Computed values

Formula, Space group, Case, Method, Computed band gap [eV], observed
Ruddlesden–Popper Sr3Ti2O7, I4/mmm, +0.75% biaxial strain in the (100) plane, DFT-r2SCAN, 2.34, "unstrained Sr3Ti2O7 (I4/mmm): band gap = 3.14 eV (powder, UV-visible diffuse reflectance)"
ordered Zr1.5Ti0.5Sn, No. 72, -, DFT-r2SCAN, 0.00, -
GeIr2O6, P2/c, -, DFT-r2SCAN, 0.00, -
Nb2PdPt5, No. 21, -, HISS, 0.00, -
RhCuAuIn, Pmmm, -, DFT-HSE06, 0.00, -
LiC3O3N3H3Cl, No. 160, -, r²SCAN+rVV10, 5.30, -
Cr2NbSSe5, No. 8, +0.5% [010] uniaxial strain, DFT-HSE06, 0.00, -
MnPS3 (manganese phosphorus trisulfide), No. 12, after r2SCAN+rVV10 structural relaxation, "r²SCAN+DMFT at 600 K, paramagnetic", 2.50, band gap = 3.0 eV (monoclinic)